First-principles data

compound & space group & system & experimental value & method & remark & result \\
\hline
silver manganese indium selenide (Ag2MnInSe4) & I-4, No. 82 & 300 K & - & r2SCAN+rVV10 & metallic, and in good metals electrons carry most of the heat; the lattice part leaves out scattering by electrons, so may be too high & lattice thermal conductivity 0.90 W/(m K); isotopically pure lattice thermal conductivity 0.90 W/(m K); lattice thermal conductivity in 100 nm grains 0.68 W/(m K); lattice thermal diffusivity 0.59 mm²/s; isochoric heat capacity 1.53 MJ/(m³ K); heat capacity weighted anharmonic linewidth percent of frequency 5.4 \\
Nb$_{21}$S$_8$ & No. 87 & at T = 600 K & - & r²SCAN & metallic, and in good metals electrons carry most of the heat; the lattice part leaves out scattering by electrons, so may be too high & lattice thermal conductivity (a) 2.5 W/(m K); lattice thermal conductivity (b) 2.5 W/(m K); lattice thermal conductivity (c) 6.9 W/(m K) \\
FeSnSbO$_6$ & No. 102 & at T = 600 K & - & r2SCAN+U & - & lattice thermal conductivity 11 W/(m K); isotopically pure lattice thermal conductivity 11 W/(m K); lattice thermal conductivity in 100 nm grains 7.3 W/(m K); lattice thermal diffusivity 3.2 mm²/s; isochoric heat capacity 3.32 MJ/(m³ K); heat capacity weighted anharmonic linewidth percent of frequency 2.4 \\
gadolinium orthosilicate & No. 15 & at T = 600 K & - & r²SCAN & - & lattice thermal conductivity 1.7 W/(m K); isotopically pure lattice thermal conductivity 1.7 W/(m K); lattice thermal conductivity in 100 nm grains 1.5 W/(m K); lattice thermal diffusivity 0.64 mm²/s; isochoric heat capacity 2.70 MJ/(m³ K); heat capacity weighted anharmonic linewidth percent of frequency 4.3 \\
MgCrSe$_2$ & No. 123 & at T = 600 K & - & r²SCAN & metallic, and in good metals electrons carry most of the heat; the lattice part leaves out scattering by electrons, so may be too high & lattice thermal conductivity (a) 3.4 W/(m K); lattice thermal conductivity (b) 3.4 W/(m K); lattice thermal conductivity (c) 3.0 W/(m K) \\
Ba$_3$AgSbO$_6$ & No. 167 & at T = 300 K & - & r²SCAN & - & lattice thermal conductivity (a) 1.6 W/(m K); lattice thermal conductivity (b) 1.6 W/(m K); lattice thermal conductivity (c) 2.5 W/(m K) \\
La2CoHfO6 & P21/c & at 600 K & - & r2SCAN+U & - & lattice thermal conductivity 2.1 W/(m K); isotopically pure lattice thermal conductivity 2.1 W/(m K); lattice thermal conductivity in 100 nm grains 1.8 W/(m K); lattice thermal diffusivity 0.72 mm²/s; isochoric heat capacity 2.96 MJ/(m³ K); heat capacity weighted anharmonic linewidth percent of frequency 6.4 \\
Sr$_2$Zr$_7$O$_{16}$ & No. 148 & at T = 300 K & - & r²SCAN & - & lattice thermal conductivity (a) 5.7 W/(m K); lattice thermal conductivity (b) 5.7 W/(m K); lattice thermal conductivity (c) 6.7 W/(m K) \\
CaGa$_2$As$_2$ & No. 166 & at T = 300 K & - & r²SCAN & - & lattice thermal conductivity (a) 8.6 W/(m K); lattice thermal conductivity (b) 8.6 W/(m K); lattice thermal conductivity (c) 7.1 W/(m K) \\
Ba$_2$Ni(BO$_3$)$_2$ & No. 12 & at T = 600 K & - & r2SCAN+U & - & lattice thermal conductivity 1.5 W/(m K); isotopically pure lattice thermal conductivity 1.5 W/(m K); lattice thermal conductivity in 100 nm grains 1.4 W/(m K); lattice thermal diffusivity 0.51 mm²/s; isochoric heat capacity 2.93 MJ/(m³ K); heat capacity weighted anharmonic linewidth percent of frequency 6.0 \\
NaLuCl$_4$ & No. 60 & at T = 300 K & - & r2SCAN+rVV10 & - & lattice thermal conductivity 0.75 W/(m K); isotopically pure lattice thermal conductivity 0.75 W/(m K); lattice thermal conductivity in 100 nm grains 0.64 W/(m K); lattice thermal diffusivity 0.50 mm²/s; isochoric heat capacity 1.51 MJ/(m³ K); heat capacity weighted anharmonic linewidth percent of frequency 5.6 \\
Rb3FeS3 & Cmce & at 300 K & - & r2SCAN+rVV10 & - & lattice thermal conductivity 0.60 W/(m K); isotopically pure lattice thermal conductivity 0.60 W/(m K); lattice thermal conductivity in 100 nm grains 0.53 W/(m K); lattice thermal diffusivity 0.46 mm²/s; isochoric heat capacity 1.31 MJ/(m³ K); heat capacity weighted anharmonic linewidth percent of frequency 5.7 \\
Cu$_2$GaAlS$_4$ & No. 82 & at T = 300 K & - & r²SCAN & - & lattice thermal conductivity 8.2 W/(m K); isotopically pure lattice thermal conductivity 8.2 W/(m K); lattice thermal conductivity in 100 nm grains 2.7 W/(m K); lattice thermal diffusivity 4.1 mm²/s; isochoric heat capacity 1.98 MJ/(m³ K); heat capacity weighted anharmonic linewidth percent of frequency 2.7 \\
cubic barium metastannate & - & at T = 600 K & - & r²SCAN & - & lattice thermal conductivity 4.0 W/(m K); isotopically pure lattice thermal conductivity 4.0 W/(m K); lattice thermal conductivity in 100 nm grains 3.3 W/(m K); lattice thermal diffusivity 1.4 mm²/s; isochoric heat capacity 2.78 MJ/(m³ K); heat capacity weighted anharmonic linewidth percent of frequency 5.6 \\
ZnSnAsP & R3m & at 300 K & ZnSnAsP (alloy, I-42d): thermal conductivity = 2.3 W/(m K) (300 K, flash thermal diffusivity) & r²SCAN & - & lattice thermal conductivity 20 W/(m K); isotopically pure lattice thermal conductivity 22 W/(m K); lattice thermal conductivity in 100 nm grains 7.4 W/(m K); lattice thermal diffusivity 13 mm²/s; isochoric heat capacity 1.60 MJ/(m³ K); heat capacity weighted anharmonic linewidth percent of frequency 0.84 \\
Ga$_3$O$_3$(PO$_4$) & No. 160 & at T = 300 K & - & r²SCAN & - & lattice thermal conductivity 6.3 W/(m K); isotopically pure lattice thermal conductivity 6.3 W/(m K); lattice thermal conductivity in 100 nm grains 4.3 W/(m K); lattice thermal diffusivity 2.4 mm²/s; isochoric heat capacity 2.57 MJ/(m³ K); heat capacity weighted anharmonic linewidth percent of frequency 2.1 \\
ZnNbO3F & C2/m, No. 12 & 300 K & - & r²SCAN & - & lattice thermal conductivity 5.0 W/(m K); isotopically pure lattice thermal conductivity 5.0 W/(m K); lattice thermal conductivity in 100 nm grains 3.8 W/(m K); lattice thermal diffusivity 2.0 mm²/s; isochoric heat capacity 2.43 MJ/(m³ K); heat capacity weighted anharmonic linewidth percent of frequency 2.9 \\
La$_3$NS$_3$ & No. 62 & at T = 600 K & - & r²SCAN & - & lattice thermal conductivity 1.1 W/(m K); isotopically pure lattice thermal conductivity 1.1 W/(m K); lattice thermal conductivity in 100 nm grains 0.99 W/(m K); lattice thermal diffusivity 0.68 mm²/s; isochoric heat capacity 1.66 MJ/(m³ K); heat capacity weighted anharmonic linewidth percent of frequency 4.3 \\
ilmenite nickel titanium trioxide & - & at T = 600 K & - & r2SCAN+U & - & lattice thermal conductivity (a) 5.8 W/(m K); lattice thermal conductivity (b) 5.8 W/(m K); lattice thermal conductivity (c) 5.9 W/(m K) \\
MgZn$_7$O$_8$ & No. 8 & at T = 300 K & - & r²SCAN & - & lattice thermal conductivity 27 W/(m K); isotopically pure lattice thermal conductivity 29 W/(m K); lattice thermal conductivity in 100 nm grains 12 W/(m K); lattice thermal diffusivity 9.8 mm²/s; isochoric heat capacity 2.78 MJ/(m³ K); heat capacity weighted anharmonic linewidth percent of frequency 0.91 \\
dysprosium orthoniobate & No. 15 & at T = 300 K & - & r²SCAN & - & lattice thermal conductivity (a) 5.4 W/(m K); lattice thermal conductivity (b) 4.1 W/(m K); lattice thermal conductivity (c) 5.4 W/(m K) \\
MgTaMoO$_6$ & No. 102 & at T = 300 K & - & r2SCAN+U & - & lattice thermal conductivity (a) 3.5 W/(m K); lattice thermal conductivity (b) 3.5 W/(m K); lattice thermal conductivity (c) 2.9 W/(m K) \\
K$_4$MgBr$_6$ & No. 167 & at T = 300 K & - & r2SCAN+rVV10 & - & lattice thermal conductivity 0.51 W/(m K); isotopically pure lattice thermal conductivity 0.51 W/(m K); lattice thermal conductivity in 100 nm grains 0.46 W/(m K); lattice thermal diffusivity 0.40 mm²/s; isochoric heat capacity 1.27 MJ/(m³ K); heat capacity weighted anharmonic linewidth percent of frequency 6.7 \\
Y2Se3 & Fddd & at 300 K & - & r2SCAN+rVV10 & - & lattice thermal conductivity 3.5 W/(m K); isotopically pure lattice thermal conductivity 3.6 W/(m K); lattice thermal conductivity in 100 nm grains 2.1 W/(m K); lattice thermal diffusivity 2.6 mm²/s; isochoric heat capacity 1.39 MJ/(m³ K); heat capacity weighted anharmonic linewidth percent of frequency 0.93 \\
calcite-type GaBO3 & R-3c & at 600 K & - & r²SCAN & - & lattice thermal conductivity 8.2 W/(m K); isotopically pure lattice thermal conductivity 8.4 W/(m K); lattice thermal conductivity in 100 nm grains 6.5 W/(m K); lattice thermal diffusivity 2.0 mm²/s; isochoric heat capacity 4.05 MJ/(m³ K); heat capacity weighted anharmonic linewidth percent of frequency 2.4 \\
RhAsTe & No. 198 & at T = 300 K & - & r²SCAN & - & lattice thermal conductivity 19 W/(m K); isotopically pure lattice thermal conductivity 20 W/(m K); lattice thermal conductivity in 100 nm grains 10 W/(m K); lattice thermal diffusivity 9.9 mm²/s; isochoric heat capacity 1.95 MJ/(m³ K); heat capacity weighted anharmonic linewidth percent of frequency 0.21 \\
Sc$_4$N$_2$Se$_3$ & No. 12 & at T = 600 K & - & r²SCAN & - & lattice thermal conductivity 2.5 W/(m K); isotopically pure lattice thermal conductivity 2.5 W/(m K); lattice thermal conductivity in 100 nm grains 2.1 W/(m K); lattice thermal diffusivity 1.2 mm²/s; isochoric heat capacity 2.08 MJ/(m³ K); heat capacity weighted anharmonic linewidth percent of frequency 3.6 \\
Ba$_2$SrTeO$_6$ & No. 12 & at T = 300 K & - & r²SCAN & - & lattice thermal conductivity 1.0 W/(m K); isotopically pure lattice thermal conductivity 1.0 W/(m K); lattice thermal conductivity in 100 nm grains 0.97 W/(m K); lattice thermal diffusivity 0.47 mm²/s; isochoric heat capacity 2.12 MJ/(m³ K); heat capacity weighted anharmonic linewidth percent of frequency 6.3 \\
CaHBr & P4/nmm & at 300 K & - & r2SCAN+rVV10 & - & lattice thermal conductivity (a) 5.4 W/(m K); lattice thermal conductivity (b) 5.4 W/(m K); lattice thermal conductivity (c) 1.8 W/(m K) \\
magnesium hexafluoroarsenate & No. 2 & at T = 300 K & - & r2SCAN+rVV10 & - & lattice thermal conductivity 1.8 W/(m K); isotopically pure lattice thermal conductivity 1.8 W/(m K); lattice thermal conductivity in 100 nm grains 1.6 W/(m K); lattice thermal diffusivity 0.67 mm²/s; isochoric heat capacity 2.70 MJ/(m³ K); heat capacity weighted anharmonic linewidth percent of frequency 2.9 \\
K$_2$AgBi & No. 63 & at T = 300 K & - & r2SCAN+rVV10 & - & lattice thermal conductivity (a) 0.79 W/(m K); lattice thermal conductivity (b) 0.69 W/(m K); lattice thermal conductivity (c) 0.85 W/(m K) \\
Ba2TeS & P63/mmc & at 300 K & - & r2SCAN+rVV10 & - & lattice thermal conductivity (a) 2.6 W/(m K); lattice thermal conductivity (b) 2.6 W/(m K); lattice thermal conductivity (c) 2.8 W/(m K) \\